Calculated properties

At the HSE06 + spin-orbit coupling level, CuBaAs (space group P-6m2) shows a thermoelectric power of the undoped crystal parallel to the a axis at 600 K of 317 μV/K, a thermoelectric power of the undoped crystal parallel to the a axis at 900 K of 219 μV/K, a Seebeck tensor component Scc at 600 K without doping of 19 μV/K and a Seebeck tensor component Scc at 900 K without doping of -44 μV/K.
At the r2SCAN+rVV10 level, ordered CsK0.5Na0.5S (space group Ibam) shows a minimum sodium–sulfur bond distance d_min of 2.86 Å, a minimum potassium–sulfur bond distance d_min of 3.08 Å and a minimum cesium–sulfur bond distance d_min of 3.46 Å.
According to r2SCAN, GaZn5 (space group Cmmm) has a width of the energy range where the principal components of Re ε differ in sign of 0.00 eV and an average interband ε₂ between 800 and 2500 nm of 36.
According to HSE06, Al replacing Zn next to N replacing O in zincite (zinc monoxide) has a M_tot (q = +1) of 1 Bohr magnetons and a M_tot (q = 0) of 0 Bohr magnetons.
At the HSE06 level, Zn2CdTe3 (space group Cmc2_1) shows a total magnetic moment per atom of 0.0 μB per atom.
At the r2SCAN with HSE06 band edges level, O vacancy in GaAl3O6 (space group P-1) (site 2i at 0.12 0.83 0.67, in the growth that favours it most) (remark: further charges may be stable) shows a defect formation energy E^f for a mid-gap Fermi level of 2.08 eV.
According to r2SCAN, CHA-type silicon(IV) oxide (remark: without LO-TO splitting) has a maximum zone-center phonon frequency (no LO-TO splitting) of 1232 cm^-1. Experiment gives SiO2 (P42/mnm) a highest zone-centre phonon of 966.2 cm⁻¹ (Raman).
At the r2SCAN, intrinsic part, bands filled at 300 K level, SnHf3N (space group Cmcm) shows a σSH (r2SCAN, spin ∥ spin current) of 197 ħ/e S/cm and a σSH (r2SCAN) of -790 ħ/e S/cm.